{"formula": "CaRuP", "sg": "P4/nmm", "xc": "DFT (r2SCAN)", "volumetric mass density [g cm⁻³]": 4.52, "crystal binding energy relative to isolated atoms [eV per atom]": 4.85, "DOS at E_F [per eV per atom]": 0.52}
{"formula": "Na2MgSiS4", "sg": "C2", "xc": "r2SCAN+rVV10", "mean atomic volume [A^3/atom]": 21.7}
{"formula": "Cl1 Eu6 I2 N3", "sg": "P-3m1", "xc": "DFT (r2SCAN)", "remark": "the magnetic order is undecided", "largest site-resolved magnetic moment [μ_B]": 6.68, "magnetic polarization J [T]": 1.73, "modulus of the electron spin polarization P(E_F) [%]": 100, "FM stabilisation energy against the most favourable competing order [meV per magnetic atom]": 1}
{"formula": "Ca1 O1", "case": "+3% uniaxial strain along [001]", "xc": "GW (G₀W₀@PBE)", "calculated E_gap [eV]": 5.84, "expt.": "unstrained Ca1 O1 (rocksalt, Fm-3m): band gap = 6.9 eV"}
{"formula": "C15 CaNi2", "sg": "Fd-3m", "xc": "DFT (r2SCAN)", "mean atomic volume [A^3/atom]": 15.0}
{"formula": "Ge1 Hg1 Mg1 S4", "sg": "I-4", "case": "(110) surface plane, against: ZnO", "xc": "HSE06, with the vacuum from r2SCAN+rVV10", "surface IP_HSE06 [eV]": 7.11, "surface EA (HSE06) [eV]": 4.44}
{"formula": "B1 K1 Se2", "sg": "C2/c", "xc": "r2SCAN+rVV10", "volumetric mass density [g cm⁻³]": 3.51, "E_compound − E_competing phases [meV atom⁻¹]": 42, "crystal binding energy relative to isolated atoms [eV per atom]": 3.87}
{"formula": "Co4 Fe1 Ge2 Ti1", "sg": "R-3m", "xc": "DFT (r2SCAN)", "enthalpy of formation [eV per atom]": -0.34}
{"formula": "ordered Ge0.25Si0.75", "sg": "P3m1", "case": "-1% biaxial strain in the (0001) plane", "xc": "Tersoff (force field)", "mean atomic volume [A^3/atom]": 20.3}
{"formula": "F4 K1 Tl1", "sg": "P2/c", "xc": "DFT (r2SCAN)", "ε_∞ (r2SCAN)": 2.56}
{"formula": "Ca2 Co1 Fe1 O6", "sg": "P2_1/c", "xc": "r2SCAN+U", "magnetic moment [Bohr magnetons per atom]": 0.70}
{"formula": "H5 K3 Zn1", "sg": "I4/mcm", "xc": "DFT (r2SCAN)", "volumetric mass density [g cm⁻³]": 2.01, "E_compound − E_competing phases [meV atom⁻¹]": -1, "crystal binding energy relative to isolated atoms [eV per atom]": 2.06}
{"formula": "ordered Sn0.25Si0.75", "sg": "R3m", "xc": "DFT (r2SCAN)", "volumetric mass density [g cm⁻³]": 3.588, "average nearest-neighbor distance [angstrom]": 2.415, "length of lattice vector a [angstrom]": 4.043, "unit cell dimension c [angstrom]": 19.91, "average distance from the Sn site to its 4 nearest neighbors [angstrom]": 2.547}
{"formula": "K4ZnAs2", "sg": "R-3m", "case": "at 1.5 GPa", "xc": "DFT (r2SCAN)", "length of lattice vector a [angstrom]": 5.579, "unit cell dimension c [angstrom]": 26.32, "volumetric mass density [g cm⁻³]": 2.610, "average nearest-neighbor distance [angstrom]": 2.854, "smallest first-neighbour distance of potassium [angstrom]": 3.223, "largest K–ligand distance in the first coordination shell [angstrom]": 3.905, "expt.": "K4ZnAs2 (R-3m) at ambient pressure: a = 5.753, c = 26.866 Å (293 K, diffraction structure refinement)"}
{"formula": "Cl6 I2 Sn1", "sg": "Imm2", "xc": "hybrid DFT (HSE06)", "calculated minimum direct band gap [eV]": 2.65}
{"formula": "Br3 H1 S3 Zr2", "sg": "Cm", "xc": "hybrid DFT (HSE06)", "calculated E_gap [eV]": 3.15}
{"formula": "Cu1 K1 Nd2 S4", "sg": "Cmcm", "xc": "r2SCANh", "remark": "4f levels left out", "calculated E_gap [eV]": 1.71}
{"formula": "fluorite CaF2", "xc": "DFT-PBEsol", "longitudinal sound velocity v_l (polycrystalline) [km s⁻¹]": 6.657, "S-wave velocity of the polycrystalline material [km s⁻¹]": 3.602, "elastic Debye temperature θ_D [K]": 505.0, "expt.": "longitudinal speed of sound = 6.674 km/s (fluorite, 295.5 K, Hill average of single-crystal constants, pulse ultrasonic), transverse speed of sound = 3.62 km/s (fluorite, isotropic polycrystal average), Debye temperature = 474 K (from Debye-type fit to thermal expansion)"}
{"formula": "ordered K2Se0.5S0.5", "sg": "P4/mmm", "xc": "PBEsol+D3(BJ)", "remark": "doubtful: it includes the strain energy of another functional's geometry", "mixing energy relative to K2S and K2Se in the Fm-3m structure [meV atom⁻¹]": 3.546}
{"formula": "Cu2HgS2", "sg": "C2/m", "xc": "DFT (r2SCAN)", "volumetric mass density [g cm⁻³]": 6.85, "crystal binding energy relative to isolated atoms [eV per atom]": 3.03}
{"formula": "K2O6BrCl", "sg": "R3m", "xc": "DFT-PBEsol", "S-wave velocity of the polycrystalline material [km s⁻¹]": 2.033, "elastic Debye temperature θ_D [K]": 263.1}
{"formula": "C3 Ca1 N6 Na4", "sg": "Im-3m", "xc": "DFT (r2SCAN)", "mean atomic volume [A^3/atom]": 13.3}
{"formula": "Ge3 Y1", "sg": "Cmcm", "xc": "DFT (r2SCAN)", "mean atomic volume [A^3/atom]": 20.7}
{"formula": "Br2 Ca1 I1 K1", "sg": "Cmcm", "xc": "r2SCAN+rVV10", "remark": "or more", "maximum eigenvalue of the hole effective-mass tensor [m_0]": 50}